Calculated properties

Calculations on CuSO4 (C2/c) with r²SCAN yield a bulk modulus of 29 GPa.
Calculations on Ba2InO4 (I4/mmm) with LDA yield a bulk modulus of 101 GPa.
With r2SCAN+rVV10, we obtain for Ti4SnSe8 (R-3m) a bulk modulus of 40 GPa.
With r²SCAN, we obtain for ZnBeS2 (P-4m2) a bulk modulus of 87 GPa.
Calculations on Mg4PtAu2 (R-3m) with r²SCAN yield a bulk modulus of 83 GPa.
Calculations on L12 Cu3Au with rVV10 yield a bulk modulus of 137 GPa. Measurements on it find a bulk modulus of 152 GPa.
Calculations on Na2Y2Cd3 (I4/mmm) with r2SCAN+rVV10 yield a bulk modulus of 19 GPa.
Calculations on C16H12CdCl2N4O2 (C2/c) with r2SCAN+rVV10 yield a bulk modulus of 15 GPa.
Calculations on MgZrPt2Al2 (P-3m1) with r²SCAN yield a bulk modulus of 143 GPa.
Calculations on La4Au3Li (P4/mmm) with r²SCAN yield a bulk modulus of 46 GPa.
With MACE-MPA-0+D3(BJ) (machine-learned potential), we obtain for Sc4GeO8 (C2/m) a bulk modulus of 118 GPa.
With PBEsol, we obtain for Ti2Pt2TlSb (I-42d) a bulk modulus of 146 GPa.
Calculations on ordered LaGa0.5Al0.5 (R3m) with r2SCAN+D3(BJ) yield a bulk modulus of 33 GPa.
Calculations on TbNi3Ga2 (P6/mmm) with r²SCAN yield a bulk modulus of 140 GPa.
With r²SCAN, we obtain for CaSnN2 (R-3m) a bulk modulus of 158 GPa.
Calculations on Zr3Co3GaSi2 (P-62m) with r²SCAN yield a bulk modulus of 151 GPa.
Calculations on La5MgGa4 (P4/mmm) with r²SCAN yield a bulk modulus of 49 GPa.
Calculations on BaY2ZnO5 (Pnma) (no spin) with r2SCAN+U yield a bulk modulus of 138 GPa.
With r2SCAN+rVV10, we obtain for RbSbSe2 (P-1) a bulk modulus of 19 GPa.
Calculations on Mg2LaYZn4In2 (C222) with PET-OMat-S (machine-learned potential) yield a bulk modulus of 57 GPa.
Calculations on Ir2S3 (R-3c) with r²SCAN yield a bulk modulus of 181 GPa.
With r²SCAN, we obtain for ScZrNiRu (Pmmm) a bulk modulus of 152 GPa.
Calculations on TlLuSe2 (R-3m) with r2SCAN+rVV10 yield a bulk modulus of 48 GPa.
With r2SCAN+rVV10, we obtain for rock-salt NaBr (Fm-3m) a bulk modulus of 24 GPa. As measured, it has a bulk modulus of 19.9 GPa (298 K).
Calculations on ScNi5Si2 (Immm) with r²SCAN yield a bulk modulus of 175 GPa.
With r2SCAN+rVV10, we obtain for La6AsP3S2 (C2/m) a bulk modulus of 80 GPa.
With r²SCAN, we obtain for ZrMn6Al6 (Imm2) a bulk modulus of 99 GPa.
Calculations on MgIrPtZn (F-43m) with r²SCAN yield a bulk modulus of 182 GPa.
With r²SCAN, we obtain for SrCa3Al6O12 (R3m) a bulk modulus of 50 GPa.
Calculations on CsAuH3 (I4/mmm) with optPBE-vdW yield a bulk modulus of 14 GPa.
Calculations on HoPO4 (I41/amd) with revTPSS, Reuss's bound, as under hydrostatic pressure yield a bulk modulus of 141 GPa. Experiment gives it a bulk modulus of 152 GPa (zircon, single crystal, 300 K, high-pressure single-crystal XRD).
With r²SCAN, we obtain for Ba3Pd4Ag2 (C2/m) a bulk modulus of 53 GPa.